Calculated properties

According to r²SCAN+rVV10, Cs2La6N2Te7 in C2/m has an electrons per atom (filled shells, N 2p) of 3.8, a band centre from the valence band top (filled shells, N 2p) of -1.40 eV, an electrons per atom (filled shells, Te 5s) of 1.7, a band centre from the valence band top (filled shells, Te 5s) of -9.72 eV, an electrons per atom (filled shells, Te 5p) of 4.7 and a band centre from the valence band top (filled shells, Te 5p) of -1.26 eV. According to r²SCAN + SOC, AuN2Te in P-1 has a r2SCAN gap with the coupling of 0.81 eV. At the HSE06 + SOC level, the junction between InGaP (In fraction 0.9375) and InAsP (P fraction 0.875), coherently strained to (001)-oriented InP shows an electron barrier from the first layer into the second of -0.060 eV, a hole barrier from the first layer into the second of -0.070 eV, a calculated first layer's gap of 1.365 eV and a calculated second layer's gap of 1.234 eV. At the PET-OMat-S (machine-learned potential) level, LuNa2GaS4 in I-4 (on the lattice of LuAg2GaS4) shows a lowest optical phonon at the zone centre (negative if imaginary) of 45.47 cm⁻¹. At the DFT-r2SCAN level, a (100) film of Mg2Ir3Zn6 (about 9 Å thick (on the ordered crystal's own axes), with In for the outermost Mg) shows a work function of 4.27 eV. According to DFT-r2SCAN, Nb2CSe in P63/mmc has an interband ε2 (3 eV) of 9.5 and an interband ε2 (5 eV) of 12. According to DFT-r2SCAN, Ba2Ni2CuN2 in Cmce has an electrons per atom (filled shells, Ba 5p) of 6.0, a band centre from the Fermi level (filled shells, Ba 5p) of -13.89 eV, an electrons per atom (filled shells, Ni 3d) of 8.7, a band centre from the Fermi level (filled shells, Ni 3d) of -2.13 eV, an electrons per atom (filled shells, Cu 3d) of 9.6 and a band centre from the Fermi level (filled shells, Cu 3d) of -3.31 eV. According to MACE-MPA-0 (machine-learned potential), MgSc2Zn in P4mm has a lowest optical phonon at the zone centre (negative if imaginary) of 115.5 cm⁻¹. According to HSE06+D3, AgSbO3 in Fd-3m has a calculated band gap of 2.28 eV. Measurements on it find an optical gap of 2.3 eV (at room temperature, by spectroscopic ellipsometry, on a polished pressed pellet). According to r²SCAN+U+rVV10, Cs3CoCl5 in I4/mcm has a gap slope with pressure of -56.3 meV/GPa, a calculated gap slope with log volume of 0.94 eV, a calculated least direct gap slope with log volume of 0.91 eV, a log moment slope with log volume of 0.00 and a hydrostatic bulk modulus of 16.6 GPa. At the r²SCAN+rVV10 level, NaPb2BiTeSe3 in Pmmm shows a bulk modulus of 52 GPa. At the r²SCAN+rVV10 shifted to the HSE06 gap level, C9H18N4O6 in P1 shows a refractive index at 589 nm (at 19° from b) of 1.51, a refractive index at 589 nm (at 32° from a) of 1.64 and a refractive index at 589 nm (at 34° from c) of 1.67. According to r²SCAN, quasi-harmonic to first order, CoNiSi4 in R-3m has a mean linear thermal expansion at 300 K by r2SCAN of 8.4 10⁻⁶/K, a mean linear thermal expansion from 300 to 1000 K by r2SCAN of 9.54 10⁻⁶/K, a mean Grüneisen parameter at 300 K by r2SCAN of 1.68 and a thermal pressure coefficient at 300 K by r2SCAN of 4.60 MPa/K. At the r²SCAN+rVV10 level, YBiTe3 in R3m (at 300 K) shows a median free path (heat carriers) of 36 nm, a median speed (heat carriers) of 1.4 km/s and a median lifetime (heat carriers) of 23 ps. According to HSEsol, Mg5Te4Se in I-4m2 has a formation energy of -1.08 eV per atom. At the DFT (LDA) level, Cr6O in P-31m shows a calculated band gap of 0.00 eV. According to r²SCAN+rVV10, KTlTcBr6 in P-31c has a nearest neighbours (Tc–Br) of 2.52 Å, a nearest neighbours (K–Br) of 3.24 Å and a nearest neighbours (Tl–Br) of 3.26 Å. According to r²SCAN with HSE06 band edges, O on N's site in Ca4TiN4 in P-1 (site 2i at 0.12 0.17 0.57) has a zero phonon line (hole capture at charge 0) of 2.24 eV, a relaxation energy (hole capture at charge 0) of 0.61 eV, a mean phonon energy (hole capture at charge 0) of 48 meV, a lower bound on the Huang Rhys factor (hole capture at charge 0) of 12.6 and an emission peak if radiative (hole capture at charge 0) of 1.63 eV. At the DFT-r2SCAN level, NiGe in P63/mmc shows an interband ε2 (3 eV) of 9.8 and an interband ε2 (5 eV) of 11. According to SevenNet-0 (machine-learned potential), RuNi7 in Fm-3m has a volume of 11.3 Å³ per atom. According to r²SCAN+rVV10 with HSE06 band edges, the point defect Si_Ga in AgCd2GaSe4 in I-42m (in the growth that favours it most) has a formation energy with Fermi level in mid gap of 0.31 eV. According to DFT-r2SCAN, CsLiSO4 in Pnma has a volume of 16.1 Å³ per atom. In experiments on CsLiSO4 (Pnma), the volume is 16.19 Å³/atom (diffraction). At the r²SCAN+rVV10 with HSE06 band edges level, N on O's site in ZnMoTeO6 in P21212 (site 4c at 0.24 0.18 0.21) (remark: further charges may be stable) shows a zero phonon line (electron capture at charge 0) of 2.80 eV, a relaxation energy (electron capture at charge 0) of 0.82 eV, a mean phonon energy (electron capture at charge 0) of 59 meV, a lower bound on the Huang Rhys factor (electron capture at charge 0) of 13.9, a classical barrier to nonradiative capture (electron capture at charge 0) of 1.18 eV and an emission peak if radiative (electron capture at charge 0) of 1.97 eV. At the DFT-r2SCAN level, LaGdO2 in R-3m shows a quadrupole coupling size (Gd) of 271 MHz, a highest NQR line (Gd) of 136 MHz, a field gradient Vzz (O) of -0.25 ×10²¹ V/m², a field gradient's asymmetry (O) of 0.03, a quadrupole coupling size (O) of 0.152 MHz and a highest NQR line (O) of 0.045 MHz. According to r²SCAN+rVV10, C5H6MnN8 in Fdd2 has a volume of 10.7 Å³ per atom. Measurements on it find a volume of 11.26 Å³/atom (103 K, diffraction). At the DFT-r2SCAN level, CsCaZnF6 in C2/m shows a site moments (Zn) of 0.28 μB. According to DFT-r2SCAN, cubic spinel ZnAl2S4 has a field gradient Vzz (Zn) of 0.00 ×10²¹ V/m², a field gradient Vzz (Al) of -0.178 ×10²¹ V/m², a field gradient's asymmetry (Al) of 0.00, a quadrupole coupling size (Al) of 0.631 MHz, a highest NQR line (Al) of 0.189 MHz and a field gradient Vzz (S) of 2.87 ×10²¹ V/m². At the DFT-r2SCAN level, Ca3Pd4P4 in Immm shows a states at the Fermi level per eV per atom of its element (Ca 3d) of 0.25, a states at the Fermi level per eV per atom of its element (Pd 4d) of 0.42 and a states at the Fermi level per eV per atom of its element (P 3p) of 0.51. At the TASK level, ZrMn2Pd9 in P4/mmm shows a calculated band gap of 0.00 eV. According to rSCAN, Ga3Al3P4Bi2 in Pmm2 (remark: doubtful: it includes the strain energy of another functional's geometry) has a formation energy of -0.35 eV per atom. At the DFT-r2SCAN level, Ti3Ni2IrAl3 in P-62m shows a permittivity at 633 nm (ε1) of 5.9 and a permittivity at 633 nm (ε2) of 28. According to r²SCAN+rVV10 with HSE06 band edges, the AlN(10-10)/AlGaN2(010) [wurtzite (10-10)] heterojunction has a valence offset (film less substrate) of -0.450 eV and a conduction offset (film less substrate) of 0.805 eV.